Simulation summary

compound & space group & system & method & remark & result & expt. \\
\hline
ordered BiSbS₁.₅Te₁.₅ & Cm & atomically thin sheet, 2 layers & PET-OMAD-S+D3(BJ) (machine-learned potential) & - & cleavage energy E_cl 0.65 J/m2 & - \\
ZnCu₄Ir₅ & P4/n & - & DFT (PBE) & - & atomic volume 13.6 A^3/atom & - \\
platinum diarsenide (PtAs₂) & C2/c & - & MACE-MPA-0 (machine-learned potential) & - & atomic volume 20.6 A^3/atom & PtAs2 (Pa-3): volume 17.70 Å³/atom (diffraction) \\
GaSrLiH₆ & F-43m & - & the learned potential PET-MAD, at its own relaxed structure and not DFT's & - & MLIP-relaxed volume 11.29 A^3/atom; formation energy ΔE_f predicted by a machine-learned interatomic potential (MLIP) for its own relaxed structure -0.260 eV per atom; MLIP E_hull (MLIP-relaxed structure) 109 meV/atom & - \\
cesium oxide (Cs₂O) & R-3m & -1.5% uniaxial strain along [1-100] & DFT (PBE) & doubtful & average high-frequency dielectric constant 4.626; n_∞ (orientational average) 2.151 & - \\
AlBN₂ & P3m1 & -2.25% uniaxial strain along [1-100] & DFT (PBEsol) & - & B_0 263 GPa & - \\
MgScB & P-3m1 & - & r2SCAN meta-GGA & - & site magnetic moment (max.) 0.50 μ_B; spontaneous magnetization 0.05 T; absolute value of the spin polarization at E_F 9 %; lowest energy among non-FM spin configurations, referenced to FM 3 meV per magnetic atom & - \\
LaAu3 & P63/mmc & - & DFT (PBE) & - & atomic volume 23.0 A^3/atom & - \\